First-principles data

L12 Pd3Au [Pm-3m] by PBEsol+DMFT => electronic heat capacity coefficient γ 16.152 mJ/(mol K²)
WFeB4 [Immm] by PBEsol+DMFT => electronic heat capacity coefficient γ 21.492 mJ/(mol K²)
Zr3NiO [Cmcm], -0.5% uniaxial strain along [100] by PBEsol+DMFT => electronic heat capacity coefficient γ 8.425 mJ/(mol K²)
nickel monosulfide (NiS) [P42/mmc] by PBEsol+DMFT => electronic heat capacity coefficient γ 4.368 mJ/(mol K²) [experiment: NiS (nickel arsenide structure, P63/mmc): Sommerfeld coefficient 7.12 mJ/(mol K²) (metallic phase stabilised by non-stoichiometry)]
AlCo2Ir, (110) surface slab, approximately 7 Å thick, with Cu on the outermost Al sites by PBEsol+DMFT => electronic heat capacity coefficient γ 33.400 mJ/(mol K²)
Ir2WV [Cmmm] by PBEsol+DMFT => electronic heat capacity coefficient γ 8.500 mJ/(mol K²)
ZnRh2Hf [Immm] by PBEsol+DMFT => electronic heat capacity coefficient γ 2.004 mJ/(mol K²)
GaZnRhIr [F-43m], (1 1 0) slab, t_film = 4.2 Å by PBEsol+DMFT => electronic heat capacity coefficient γ 8.020 mJ/(mol K²)
ReFeP, (010) film, about 8 Å thick by PBEsol+DMFT => electronic heat capacity coefficient γ 18.366 mJ/(mol K²)
IrRu3W4 [Fmm2] by PBEsol+DMFT => electronic heat capacity coefficient γ 19.688 mJ/(mol K²)
TaNbP2 [Pmm2] by PBEsol+DMFT => electronic heat capacity coefficient γ 0.360 mJ/(mol K²)
AuPd2Pt [P4/mmm], +1% (001) biaxial strain by PBEsol+DMFT => electronic heat capacity coefficient γ 16.588 mJ/(mol K²)
Al3Ru2 [P-3m1] by PBEsol+DMFT => electronic heat capacity coefficient γ 3.455 mJ/(mol K²)
In5TiSc4 [P4/mmm] by PBEsol+DMFT => electronic heat capacity coefficient γ 34.83 mJ/(mol K²)
AlW6Nb [R-3m] by PBEsol+DMFT => electronic heat capacity coefficient γ 12.136 mJ/(mol K²)
Al2Ni5Cu [I4/mmm] by PBEsol+DMFT => electronic heat capacity coefficient γ 20.616 mJ/(mol K²)
MnFe2 [C2/m], ε_[010] = +3%, uniaxial by PBEsol+DMFT => electronic heat capacity coefficient γ 27.048 mJ/(mol K²)
WHf3Ti2C3 [P3m1] by PBEsol+DMFT => electronic heat capacity coefficient γ 13.752 mJ/(mol K²)
NbAl [P4/nmm] by PBEsol+DMFT => electronic heat capacity coefficient γ 4.522 mJ/(mol K²)
ZnPd7 [Fm-3m] by PBEsol+DMFT => electronic heat capacity coefficient γ 28.400 mJ/(mol K²)
Hf2ZrNbN4 [P4mm] by PBEsol+DMFT => electronic heat capacity coefficient γ 6.472 mJ/(mol K²)
SnNbBa2O6 [P4/mmm] by PBEsol+DMFT => electronic heat capacity coefficient γ 20.04 mJ/(mol K²)
Cr2WV [Fm-3m] by PBEsol+DMFT => electronic heat capacity coefficient γ 6.500 mJ/(mol K²)
hexagonal iron germanide (FeGe), ε_[1-100] = -1.2%, uniaxial by PBEsol+DMFT => electronic heat capacity coefficient γ 49.26 mJ/(mol K²) [experiment: FeGe (P213): Sommerfeld coefficient 10.6 mJ/(mol K²) (at low temperatures, from the heat capacity, on single crystals)]